Measured properties

As measured, Mo (bcc, Im-3m, 2 atoms per cell, 293 K) is found to have a unit cell volume of 31.16 Å³. As measured, K2HfCl6 (K2PtCl6 type, Fm-3m, 36 atoms per cell) is found to have a unit cell volume of 1011 Å³. LuSF (P63/mmc, 12 atoms per cell, powder X-ray diffraction) was studied experimentally, and its unit cell volume equals 223.4 Å³. As measured, HIO3 (P212121, Z = 4, diffraction) is found to have a unit cell volume of 245.7 Å³.